Computed values

TiB2/SiGe(110) interface
functional: r2SCAN with HSE06 band edges
remark: this method failed its lab check
Schottky barrier to the conduction band: 0.68 eV
Schottky barrier to the valence band: 0.36 eV

CrPd2O6 [C2/m, #12], AFM, alternating (110) planes
functional: r2SCAN+rVV10
volume per atom: 11 Å³/atom

Ba2IrO4 [I4/mmm], +1% biaxial strain in the (001) plane
functional: DFT (PBEsol)
mean density of states in a window of roughly ±0.2 eV centred on E_F: 0.548 states/eV per atom
energy difference ΔE with respect to the unstrained lattice: 2.567 meV atom⁻¹
average in-plane stress (tensile positive): 2.869 GPa

CdIn2Te2Se2 [C2, #5]
functional: hybrid DFT (HSE06)
lattice constant a: 8.622 Å
lattice parameter b: 12.03 Å
lattice constant c: 6.168 Å
density: 5.413 g/cm^3
average nearest-neighbour interatomic distance: 2.679 Å
angle between the a and c axes of the conventional cell: 133.6 degrees

rock-salt lanthanum arsenide
functional: DFT (PBEsol)
lattice constant a: 6.110 Å
density: 6.228 g/cm^3
average nearest-neighbour interatomic distance: 3.055 Å
avg. distance from La to its 6 NNs: 3.055 Å
measured: a = 6.151 Å (NaCl type)

YMgGa [P-62m, #189], electron transport
functional: r2SCAN with spin–orbit coupling
remark: The undoped crystal's own electrons and holes change the coefficient by 10 μV/K or more up to 10²¹ per cm³ at 300 K, up to 10²¹ at 600 K and up to 10²¹ at 900 K, and the second set's often at heavier doping and lower temperature too. Those values hang on the overlap, and on giving electrons and holes the same relaxation time. r2SCAN can close a real gap. HSE06 gives these bands no gap
maximum PF/τ at room temperature: 6.2 ×10¹⁰ W/(m K² s)
maximum PF/τ at 600 K: 18 ×10¹⁰ W/(m K² s)
maximum PF/τ at 900 K: 26 ×10¹⁰ W/(m K² s)

Na3Tl3GeI8 [R-3m]
functional: r2SCAN+rVV10
⟨q_Bader⟩(Na): 0.86 e
⟨q_Bader⟩(Tl): 0.60 e
⟨q_Bader⟩(Ge): 0.79 e
⟨q_Bader⟩(I): -0.65 e

B34Co57P9 glass
functional: DFT (r2SCAN)
remark: a learned potential made the glass
density: 7.43 g/cm^3

TlYS2 [R-3m, #166]
functional: r2SCAN+rVV10
modulus of rigidity (G): 30 GPa
tensile modulus: 76 GPa

Sc2HfTiN4 [P2/m]
functional: DFT (r2SCAN)
Sc 3d contribution to N(E_F) in states per eV per Sc atom: 0.26
Hf 5d contribution to N(E_F) in states per eV per Hf atom: 0.31
Ti 3d contribution to N(E_F) in states per eV per Ti atom: 1.01
N 2p contribution to N(E_F) in states per eV per N atom: 0.084

beta-hafnium nitride chloride
functional: hybrid DFT (HSE06)
calculated min. direct gap: 3.64 eV
calculated band gap with SOC: 3.19 eV
calculated spin-orbit-corrected direct band-gap energy: 3.62 eV
measured: smallest direct gap 4.0 eV (powder, optical spectroscopy), band gap 3.5 eV (β, indirect, approximate)

Mg2Co12P7 [P-6, #174]
functional: DFT (r2SCAN)
remark: metallic, and in good metals electrons carry most of the heat
Pugh ratio (K/G): 2.22
speed of longitudinal sound waves: 6.90 km/s
transverse acoustic velocity: 3.67 km/s
Debye sound velocity v_D: 4.10 km/s
Debye temperature: 545 K
minimum lattice thermal conductivity: 1.6 W/(m·K)

calcium metasilicate [Cmcm, #63]
functional: mBEEF
reciprocal of the direction-averaged inverse hole effective mass: 1.181 m_0

Ti6C [P-31m, #162]
functional: r2SCAN+SOC
volume per atom: 16 Å³/atom

AgCdGaSe3 [I-42d]
functional: hybrid DFT (HSE06)
calculated VBM–CBM gap: 1.3 eV

TaP(101) [I4_1md]/InGaO3(10-10) [P6_3/mmc]
functional: r2SCAN+rVV10
minimum interfacial distance: 1.92 Å
dipole-induced potential shift at the interface: 0.21 eV

Sn3Sb [C222]
functional: r2SCAN+rVV10
volume per atom: 28 Å³/atom

AgPbTeF [P4/nmm, #129], at a pressure of 1.5 GPa
functional: DFT (PBEsol)
volume per atom: 21 Å³/atom

Sr3TiAl2O9 [P-3m1, #164]
functional: SG4
frequency of the lowest Γ-point optical mode (negative values denote imaginary frequencies): 127.4 cm-1

V4Ru8Ga3Si [Pmmm, #47]
functional: DFT (r2SCAN)
density: 9.790 g/cm^3
average nearest-neighbour interatomic distance: 2.574 Å
lattice constant a: 5.956 Å
lattice parameter b: 5.956 Å
lattice constant c: 5.974 Å
avg. distance from Ga to its 8 NNs: 2.586 Å

α-silicon nitride-structured Si3N4(10−10)/Cu(001) interface
functional: r2SCAN+rVV10
vertical distance across the interface: 1.69 Å

Ba4Nb2TeO12 [R3m], interstitial Te, in the growth that favours it most
functional: r2SCAN with HSE06 band edges
remark: further charges may be stable
E_form at the VBM (q = +6): -8.85 eV
E_form at the VBM (q = +5): -6.35 eV

ScFe3Si2 [P6/mmm, #191]
functional: DFT (r2SCAN)
Re(ε) at 633 nm: -4.6
imaginary part of the dielectric function at 633 nm: 22

Pm-3m Ba3SnO(100) on Fm-3m LiBr(100)
functional: r2SCAN+rVV10
remark: this method failed a lab check: work of separation
ideal work of separation (W_sep): 0.393 J/m^2